* Ag2In [Fd-3m]: HSE06 min. optical phonon freq. at Γ (imag. as negative) -46.18 1/cm
* K2NaBi [P63/mmc], -1% biaxial strain in the (0001) plane: HSE06 min. optical phonon freq. at Γ (imag. as negative) 32.69 1/cm
* Hf₂PdW [P4/mmm]: HSE06 min. optical phonon freq. at Γ (imag. as negative) 87.92 1/cm
* Co₄Ni₃Ru [Pmm2]: PBEsol min. optical phonon freq. at Γ (imag. as negative) 84.17 1/cm
* Pb₆S₅Se [P3̄m1]: MACE-MPA-0 (machine-learned potential) min. optical phonon freq. at Γ (imag. as negative) 15.67 1/cm
* Au₂BaSn [R3̄m]: SevenNet-0 (machine-learned potential) min. optical phonon freq. at Γ (imag. as negative) 50.11 1/cm
* C [R3̄m], +2.4% uniaxial strain along [0001]: vdW-DF-C09 min. optical phonon freq. at Γ (imag. as negative) 27.80 1/cm
* PbMoF6 [R-3]: vdW-DF (remark: doubtful: it relaxed to a cell whose proportions differ from the given one's by over 8%) min. optical phonon freq. at Γ (imag. as negative) 71.39 1/cm
* BaCuIrNi [R3m], +1.6% biaxial strain in the (0001) plane: PBEsol min. optical phonon freq. at Γ (imag. as negative) 46.02 1/cm
* InSb-IV [Cmcm], +1.2% uniaxial strain along [100]: PET-OMat-S (machine-learned potential) min. optical phonon freq. at Γ (imag. as negative) 12.48 1/cm
* BTe [P3̄m1]: LDA min. optical phonon freq. at Γ (imag. as negative) 92.19 1/cm
* In₂Pt [Fm3̄m], +2.25% uniaxial strain along [110]: HSE03+SOC min. optical phonon freq. at Γ (imag. as negative) 129.1 1/cm
* ordered Sn₀.₂₅Ge₀.₇₅ [I4̄2d]: GFN1-xTB (tight binding) min. optical phonon freq. at Γ (imag. as negative) 44.49 1/cm
* ordered Cd₀.₂Mg₀.₈S₀.₈Se₀.₂ [I4̄m2]: r2SCAN min. optical phonon freq. at Γ (imag. as negative) 53.49 1/cm, mean clamped-ion dielectric constant 4.154, polarization-averaged long-wavelength refractive index 2.038, birefringence Δn (n_e − n_o) -0.006
* chalcostibite CuS₂Sb [Pnma], at 2 GPa: PBEsol min. optical phonon freq. at Γ (imag. as negative) 28.75 1/cm, mean phonon thermal conductivity κ_ph at a temperature of 300 K 3.642 W m⁻¹ K⁻¹, isotropic average of the lattice thermal conductivity tensor at 300 K in the absence of isotopic disorder 3.658 W m⁻¹ K⁻¹ [experiment: CuS2Sb (Pnma) at ambient pressure: thermal conductivity 1.5 W/(m K) (300 K)]
* FeSi₂ [P4/mmm], -0.8% biaxial strain in the (001) plane: HSE06 min. optical phonon freq. at Γ (imag. as negative) 235.8 1/cm